Calculated properties

- bcc iron: GGA-PBEsol density of states within about 0.2 eV of the Fermi level 0.951 states/eV per atom, mean Fermi velocity 4.143 10⁵ m/s, spin polarisation near the Fermi level 44.93 %, shear modulus (Hill average) 102.7 GPa, Young's modulus (Hill average) 267.5 GPa, elastic constant C11 328.6 GPa; vs measured: shear modulus = 81.6 GPa (293 K, soft), Young's modulus = 211 GPa (bcc), C11 = 237 GPa (bcc, 250 K)
- Li2PdGa (F-43m): optB88-vdW density of states within about 0.2 eV of the Fermi level 0.368 states/eV per atom, mean Fermi velocity 8.455 10⁵ m/s
- WNbMo2 (P2/m), on the lattice of TaNbMo2: r²SCAN density of states within about 0.2 eV of the Fermi level 0.429 states/eV per atom, mean Fermi velocity 7.424 10⁵ m/s, Drude plasma energy (mean over directions) 6.865 eV, resistivity times mean free path, ρλ (mean over directions) 9.485 10⁻¹⁶ Ω m²
- MoTa<sub>2</sub>N<sub>3</sub> (P-62m, #189): GGA-PBEsol density of states within about 0.2 eV of the Fermi level 0.599 states/eV per atom, shear modulus (Hill average) 143.0 GPa, Young's modulus (Hill average) 375.2 GPa, elastic constant C11 484.0 GPa, elastic constant C12 273.9 GPa, elastic constant C13 210.8 GPa
- RuTaAl2 (I4/mmm): GGA-PBE density of states within about 0.2 eV of the Fermi level 0.939 states/eV per atom, mean Fermi velocity 4.186 10⁵ m/s
- Pd<sub>5</sub>Sr (P6/mmm, #191): rev-vdW-DF2 density of states within about 0.2 eV of the Fermi level 0.971 states/eV per atom
- Ti<sub>3</sub>W<sub>5</sub> (R32, #155): GGA-PBEsol density of states within about 0.2 eV of the Fermi level 1.096 states/eV per atom, shear modulus (Hill average) 48.03 GPa, Young's modulus (Hill average) 134.8 GPa, elastic constant C11 291.2 GPa, elastic constant C12 199.5 GPa, elastic constant C13 207.4 GPa
- GaCuTi<sub>2</sub> (I4/mmm, #139): GGA-PBE density of states within about 0.2 eV of the Fermi level 1.082 states/eV per atom, mean Fermi velocity 3.177 10⁵ m/s
- LaCu2 (P6/mmm): r²SCAN density of states within about 0.2 eV of the Fermi level 0.585 states/eV per atom, mean Fermi velocity 5.695 10⁵ m/s, Drude plasma energy (mean over directions) 5.228 eV, Drude plasma energy (in the basal plane) 5.600 eV, Drude plasma energy (along c) 4.390 eV, resistivity times mean free path, ρλ (mean over directions) 11.44 10⁻¹⁶ Ω m²
- nickel monoboride (Cmcm, #63), biaxial ε<sub>∥</sub> = +2%, (001) plane: r²SCAN density of states within about 0.2 eV of the Fermi level 0.280 states/eV per atom, mean Fermi velocity 4.670 10⁵ m/s, Drude plasma energy (mean over directions) 5.014 eV, resistivity times mean free path, ρλ (mean over directions) 10.86 10⁻¹⁶ Ω m², energy relative to the unstrained cell 8.848 meV/atom, mean in-plane stress, positive in tension 8.736 GPa
- bcc molybdenum, +1.6% (001) biaxial strain, out-of-plane dimension fixed: r²SCAN density of states within about 0.2 eV of the Fermi level 0.575 states/eV per atom, mean Fermi velocity 8.032 10⁵ m/s, Drude plasma energy (mean over directions) 8.307 eV, Drude plasma energy (in the basal plane) 8.277 eV, Drude plasma energy (along c) 8.367 eV, resistivity times mean free path, ρλ (mean over directions) 6.569 10⁻¹⁶ Ω m²; vs measured: Mo (Im-3m): product of resistivity and mean free path = 7.7 10⁻¹⁶ Ω m² (film, 295 K, by Fuchs' model, Fuchs-Sondheimer fit of resistivity against thickness); unstrained Mo (Im-3m): plasma energy = 7.5 eV, plasma energy = 7.2 eV (295 K, Drude fit), plasma energy = 7.46 eV (Drude fit by eye to infrared optical constants)
- PtCu3 (P-6m2): r²SCAN density of states within about 0.2 eV of the Fermi level 0.336 states/eV per atom, mean Fermi velocity 8.751 10⁵ m/s, Drude plasma energy (mean over directions) 7.503 eV, Drude plasma energy (in the basal plane) 8.039 eV, Drude plasma energy (along c) 6.296 eV, resistivity times mean free path, ρλ (mean over directions) 7.942 10⁻¹⁶ Ω m²